r²SCAN predicts that Ca2CN2Cl2 [C2/m, no. 12] has a heat of formation of -1.78 eV/atom.
LDA gives Ti5TaC3N3 [P4mm, no. 99] a heat of formation of -1.51 eV/atom.
HSEsol predicts that Li4MgO3 [C2/c] has a heat of formation of -2.10 eV/atom.
rVV10 predicts that NbAlCN [P-6m2, no. 187] (remark: doubtful: it includes the strain energy of another functional's geometry) has a heat of formation of -0.55 eV/atom.
PET-MAD-S 1.6 (machine-learned potential) predicts that PbSi5C4Ge2 [P3m1, no. 156] has a heat of formation of 0.41 eV/atom.
r²SCAN predicts that SnCr5S8 [Cm, no. 8] has a heat of formation of -0.91 eV/atom.
r2SCAN+U gives VYbCa3O5 [Cm, no. 8] a heat of formation of -3.02 eV/atom.
r²SCAN predicts that Ga3ZnSc6 [P21/m, no. 11] has a heat of formation of -0.48 eV/atom.
r2SCAN+rVV10 gives C16H30Al2N2O2 [P-1, no. 2] a heat of formation of -0.26 eV/atom.
PET-OMAD-S (machine-learned potential) predicts that In3Cu6Nb2Ta [Cmmm, no. 65] has a heat of formation of 0.09 eV/atom.
r²SCAN predicts that Ir2SrSi2 [Fddd, no. 70] has a heat of formation of -0.96 eV/atom.
WC gives VNa2KSe4 [I-42m, no. 121] a heat of formation of -0.90 eV/atom.
r²SCAN predicts that Mo4Ta [I4/mmm, no. 139] has a heat of formation of -0.12 eV/atom.
PBEsol gives AlScYN3 [Cm, no. 8] a heat of formation of -1.56 eV/atom.
AM05 predicts that YGe2 [Cmcm, no. 63] (remark: doubtful: it includes the strain energy of another functional's geometry) has a heat of formation of -0.68 eV/atom.
r²SCAN gives In14SnSb [Amm2] a heat of formation of 0.01 eV/atom.
r²SCAN gives GaMg2 [P4/nmm, no. 129] a heat of formation of -0.11 eV/atom. When GaMg2 (P-62c) is measured, the formation enthalpy is -35.1 kJ/mol (referred to solid Mg and solid Ga).
GAM predicts that AuC4N3 [Ima2, no. 46] (remark: doubtful: it includes the strain energy of another functional's geometry) has a heat of formation of 0.49 eV/atom.
r²SCAN predicts that Ag2SO3 [P21/c, no. 14] has a heat of formation of -0.79 eV/atom. When Ag2SO3 (P21/c) is measured, the formation enthalpy is -490.8 kJ/mol, or -0.8478 eV/atom (compiled table of standard values).
r²SCAN gives Ir2MnLa2 [Immm, no. 71] a heat of formation of -0.66 eV/atom.
HSE06 gives MgAu2SiTe4 [I-42m] a heat of formation of -0.31 eV/atom.
r²SCAN predicts that NiRh9Pt2 [P4/mmm] has a heat of formation of 0.00 eV/atom.
r²SCAN gives 3R-ScCuO2 a heat of formation of -2.62 eV/atom.
r²SCAN gives RuCrV2 [P4/mmm, no. 123] a heat of formation of -0.26 eV/atom.
TM predicts that Al2AuPt3Y2 [P3m1, no. 156] (remark: doubtful: it includes the strain energy of another functional's geometry) has a heat of formation of -0.98 eV/atom.
MACE-MPA-0 (machine-learned potential) predicts that Pt4Pd2Fe2V [Cm, no. 8] has a heat of formation of -0.31 eV/atom.
optB88-vdW predicts that Sn2Ru3Si [Cmmm, no. 65] (remark: doubtful: it includes the strain energy of another functional's geometry) has a heat of formation of -0.07 eV/atom.
MS-B86bl gives Ga2ZrGe [P4/mmm, no. 123] a heat of formation of -0.43 eV/atom.
r²SCAN gives Pd3Hf [Pm-3m, no. 221] a heat of formation of -0.87 eV/atom. Experimentally, Pd3Hf (P63/mmc) has a formation enthalpy of -354 kJ/mol, or -0.917 eV per atom.
r2SCAN+rVV10 predicts that AgB2AsO6 [C2/c, no. 15] has a heat of formation of -1.71 eV/atom.
r²SCAN predicts that Pt3Hf3Sb4 [I-43d, no. 220] has a heat of formation of -0.79 eV/atom.
r²SCAN predicts that Mg16Ca7LiF48 [C2, no. 5] has a heat of formation of -3.83 eV/atom.